BaFeSi₄O₁₀ [No. 18], temp. 300 K; r2SCAN+U; median speed (heat carriers along the best direction) 1.7 km/s
SrAl2O4 [P21], at 600 K; r2SCAN meta-GGA; frequency below which heat is carried (50%) 57 cm-1; frequency below which heat is carried (90%) 424 cm-1
ordered CdTe₀.₅S₀.₅ [No. 160]; HSE06 + SOC; undoped Seebeck coefficient with scattering by density of states (300 K) -907 μV/K; undoped Seebeck coefficient with scattering by density of states (600 K) -491 μV/K; undoped Seebeck coefficient with scattering by density of states (900 K) -343 μV/K
FeCoRh₂ [No. 119]; r2SCAN meta-GGA; mean Bader basin volume (Fe) 10.4 Å³; mean Bader basin volume (Co) 10.9 Å³; mean Bader basin volume (Rh) 15.4 Å³
TiMnH [No. 123]; r2SCAN meta-GGA; density 5.40 g/cm³; cohesive energy 3.69 eV/atom; states at Fermi level 0.46 per eV per atom
BeSnN₂ [No. 33]; r2SCAN meta-GGA (remark: signs depend on the cell's orientation); electrons' part of the Pockels coefficient (r33) 0.02 pm/V; electrons' part of the Pockels coefficient (r13) 0.18 pm/V; electrons' part of the Pockels coefficient (r51) 0.17 pm/V; electrons' part of the Pockels coefficient (r23) -0.33 pm/V; electrons' part of the Pockels coefficient (r42) -0.31 pm/V
Ga₂AlN₂As [No. 44]; HSE06 hybrid DFT; density of states within about 0.2 eV of the Fermi level 0.038 states/eV per atom
KNa₁₁ [No. 191]; r2SCAN meta-GGA; absorption of a small sphere in water (400 to 700 nm) 184 μm²/μm³; absorption of a small sphere in water (700 to 1350 nm) 1.2 μm²/μm³
Ca₂AgAu₃Sn₄ [No. 115]; r2SCAN meta-GGA; mean Bader charge (Ca) 1.47 e; mean Bader charge (Ag) -0.37 e; mean Bader charge (Au) -1.12 e; mean Bader charge (Sn) 0.20 e
Mg4Ir [I4/m], 193Ir Mössbauer spectrum; r2SCAN meta-GGA; isomer shift against Ir metal (Ir) 0.17 mm/s
Co₃(BO₃)₂ kotoite(011) slab, O-terminated, with CoO beneath, from the bulk band edges; r2SCAN+U; surface electron affinity 2.95 eV
Cu₂Bi₂O₂SSe [No. 99]; rVV10; volume 17.5 Å³ per atom
interface between TiCo₂Ga and 4H-SiC (0001̄); r2SCAN meta-GGA; interface energy 2.33 J/m²
ordered Ba₀.₂₅Sr₀.₅Ca₀.₂₅Te [No. 65]; SevenNet-0 (machine-learned potential); bulk modulus 28 GPa
Sr₃Ti₂AlO₉ [No. 164], V_{O}⁰ defect (next to 2 Ti), 45-site supercell; HSE06 hybrid DFT; density of states within about 0.4 eV of the Fermi level 0.223 states/eV per atom
scheelite SrWO4 [I41/a], N on O's site; r2SCAN with HSE06 band edges (remark: further charges may be stable); unpaired electrons (charge +3) 0.00; unpaired electrons (charge +2) 1; unpaired electrons (charge 0) 1; unpaired electrons (charge -1) 0.00
Na₂In₂IrO₆ [No. 12]; r2SCAN shifted to the HSE06 gap; refractive index at 589 nm (along b) 3.05; refractive index at 589 nm (along a) 0.27; refractive index at 589 nm (perpendicular to the ab plane) 1.85
Rb₃Nd₂TbO₆ [No. 12]; r2SCAN meta-GGA (remark: 4f levels left out); calculated band gap 3.89 eV
CsAcGeS₄ [No. 11]; r2SCAN+rVV10; energy above hull 0.0 meV/atom; cohesive energy 4.58 eV/atom; density 4.51 g/cm³; formation energy with spin-orbit coupling -1.580 eV/atom
Ba₂InSbO₆ [No. 225], 121Sb Mössbauer spectroscopy; r2SCAN meta-GGA; isomer shift against InSb (Sb) 8.38 mm/s; quadrupole coupling (Sb) 0.00 mm/s
YScSi [No. 139]; TM; density of states within about 0.2 eV of the Fermi level 1.203 states/eV per atom
Ag₂ZnSiTe₄ [No. 82], V_{Ag} defect, 2a site (0, 0, 0), most favorable growth conditions for the defect; r2SCAN+rVV10 with HSE06 band edges; formation energy with Fermi level in mid gap -0.21 eV
B11 TiAu [P4/nmm], -1.6% uniaxial strain along [001]; vdW-DF; volume 17.8 Å³ per atom [lab value: unstrained TiAu (Pm-3m): volume 17.23 Å³/atom (diffraction)]
ZnS0.4375Te0.5625/AlAs0.3125P0.5625Sb0.125 on Ge(110); HSE06 + SOC; hole barrier from the first layer into the second 0.082 eV; calculated first layer's gap 2.045 eV; calculated second layer's gap 1.739 eV